With vdW-DF-cx, we obtain for TlIn2Cl3 in Cmcm, no. 63 an atomic volume of 29 Å³ per atom.
With r²SCAN, we obtain for 1T-LiTiSe2 in P-3m1, no. 164 an atomic volume of 18 Å³ per atom.
Calculations on rutile-type RuO2 (ε_[110] = +1%, uniaxial) with r²SCAN yield an atomic volume of 10 Å³ per atom. When unstrained RuO2 (P42/mnm) is measured, the volume is 10.46 Å³/atom (diffraction).
Calculations on Cs2NaAl3F12 in R-3m, no. 166 with GGA-PBE yield an atomic volume of 15 Å³ per atom. Experiment gives Cs2NaAl3F12 (R-3m) a volume of 14.44 Å³/atom (diffraction).
With GGA-PBEsol, we obtain for Y3Ag2Ir in P-3m1, no. 164 an atomic volume of 22 Å³ per atom.
Calculations on kotulskite (PdTe) with r2SCAN+rVV10 yield an atomic volume of 21 Å³ per atom. In the lab, PdTe (P63/mmc) shows a volume of 21.17 Å³/atom (diffraction).
With HSE, we obtain for K2Pd3S4 in Fmmm, no. 69 an atomic volume of 24 Å³ per atom.
Calculations on Ag2TiF8 in P1, no. 1 with r2SCAN+U yield an atomic volume of 17 Å³ per atom.